Simulation summary

* Mn₇O₁₂ in P1̄: r2SCAN+U magnetisation μ_0M 0.00 T
* Sr3LaFe4O12 in R-3c: r2SCAN+U D_calc 5.85 g cm⁻³, formation energy with respect to competing phases -1 meV atom⁻¹, DOS at E_F 0.13 per eV per atom
* Ag₂SbAsS₄ in P1: r2SCAN+rVV10 ΔE_f -0.2 eV atom⁻¹
* Ni₄BeB₄ in C2/m: r2SCAN V/N 8 Å3/atom
* La₂O₂Cl in P4/nmm: r2SCAN+rVV10 smallest unscreened plasma frequency for any polarisation direction 0.13 eV, highest Drude plasma frequency along any direction 1.99 eV, v_F (rms) 3.10 10⁵ m/s, bulk resistivity times mean free path, ρ_0λ 58.6 10⁻¹⁶ Ω m², ρλ figure of merit along the optimum axis 39.1 10⁻¹⁶ Ω m², majority-minus-minority spin polarisation of the current 0.0 %
* wurtzite gallium nitride in P6₃mc, +1.6% isotropic strain within the (112̄0) plane: PBEsol minimum optical phonon frequency ω_min at the Γ point (imaginary modes negative) 135.4 cm-1, mean electronic dielectric constant ε_∞ 6.010, orientationally averaged refractive index in the long-wavelength limit 2.451; vs measured: unstrained GaN (hexagonal, P63mc): refractive index 2.33 (at 1240 nm, at 1 eV); unstrained GaN (wurtzite, P63mc): electronic permittivity 5.35 (high-frequency)
* LaMnAsSe in Pmmn: HSE06 calculated bandgap 0.7 eV
* LiHgAlF₆ in P3̄1c, temperature: 300: r2SCAN lattice thermal conductivity along the most conductive direction at room temperature (BTE, r2SCAN) 3.04 W/mK, 300 K lattice thermal conductivity (LTC) in the lowest-κ direction from r2SCAN Boltzmann transport calculations 2.82 W/mK, anisotropy factor κ_lat(max)/κ_lat(min) at room temperature from the BTE with the r2SCAN meta-GGA 1.08, lattice contribution to the thermal conductivity at room temperature (directional average, single isotope per element, r2SCAN + BTE) 2.90 W/mK, average frequency-normalised phonon broadening at room temperature at the r2SCAN level 4.8 %, wave-like tunneling fraction of the lattice thermal conductivity at room temperature calculated with r2SCAN 16 %
* SnSSe in P3m1, isolated sheet, 3 layers thick: PET-MAD-S 1.6+D3(BJ) (machine-learned potential) energy of cleavage 0.3 J/m2
* Ga2AlP2As in I-4m2: LDA (remark: doubtful) average electron effective mass 0.35 m_0
* lead hydroxyiodide in Pnma: PBE D_calc 6.38 g cm⁻³, formation energy with respect to competing phases -3 meV atom⁻¹, atomisation energy per atom 3.36 eV atom⁻¹; vs measured: density 6.827 g/cm³ (iodolaurionite, single crystal, 288 K, specific gravity)
* disulfur dichloride in Fdd2: r2SCAN+rVV10 net magnetization 0.0 μB per atom
* cadmoselite (cadmium selenide), (112̄0)-oriented surface, 4.3 Å thick layer: BLYP+D3(BJ) surface formation energy 0.5 J/m2
* BePdF₆ in R3̄, -1.2% isotropic strain within the (0001) plane: PBE strain along the (0001) plane normal 0.762 %
* cubic double perovskite Ba₂CaMoO₆: r2SCAN+rVV10 calculated Kane parameter E_p for the transition across the lowest direct bandgap 0.00 eV
* AgHg₂AsBr₂ in I4̄2d: r2SCAN ΔE_f -0.3 eV atom⁻¹
* RbCd₂Bi₂ in P3̄m1: r2SCAN D_calc 6.66 g cm⁻³, atomisation energy per atom 1.72 eV atom⁻¹, DOS at E_F 0.49 per eV per atom
* Sn₂TeCl₂ in P3̄m1: r2SCAN+rVV10 ΔE_f -0.8 eV atom⁻¹
* Li₂LaNi₂ in I4/mmm: r2SCAN+rVV10 D_calc 5.12 g cm⁻³, formation energy with respect to competing phases 146 meV atom⁻¹, atomisation energy per atom 3.48 eV atom⁻¹, DOS at E_F 0.52 per eV per atom
* copper(II) chloride in Pnnm: r2SCAN+rVV10 D_calc 3.52 g cm⁻³, formation energy with respect to competing phases 7 meV atom⁻¹, atomisation energy per atom 3.05 eV atom⁻¹; vs measured: CuCl2 (C2/m): cohesive energy 2.85 eV per atom (heats of formation); CuCl2 (tolbachite, C2/m): density 3.4 g/cm³
* NbWCN in P3m1: MACE-MPA-0 (machine-learned potential) ΔE_f -0.4 eV atom⁻¹
* ε-ZrH2 in I4/mmm, at 16 GPa: PBEsol V/N 8 Å3/atom; vs measured: ZrH2 (I4/mmm) at ambient pressure: volume 9.13 Å³/atom (diffraction)
* SiGe₂ in P6̄m2: AM05 calculated min. direct gap 0.189 eV
* α-lanthanum metaborate: r2SCAN high-frequency dielectric constant ε_∞ 3.16, min. optical phonon freq. (Γ point) 106 cm-1, highest Γ-point phonon frequency including LO–TO splitting 1552 cm-1
* CaCoNiP2 in I-4m2, (100) surface, 3.8 Å film: PBEsol work function φ 3.9 eV
* Ba₂ZrTiO₆ in Fm3̄m, P = 20 GPa: PBE (remark: doubtful) ε_s 48
* Lu₂Hf₅O₁₃ in P1: r2SCANh ΔE_f -3.8 eV atom⁻¹
* Na₅Sr₄Ta₇O₂₄ in R3: r2SCAN D_calc 6.91 g cm⁻³, formation energy with respect to competing phases 17 meV atom⁻¹, atomisation energy per atom 6.45 eV atom⁻¹
* MgGaSbTe in R3m: r2SCAN+rVV10 net magnetization 0.0 μB per atom
* RbVCl₃ in P6₃/mmc, double counting: following, kelvin: 600: PBEsol+DMFT at 600 K magnetic-ion contribution to the states at the poorer edge of that gap 87 %
* B2 CoAl in Pm-3m: PET-OMat-S (machine-learned potential) V/N 12 Å3/atom
* MgZrS₂ in P3m1: r2SCAN net magnetization 0.0 μB per atom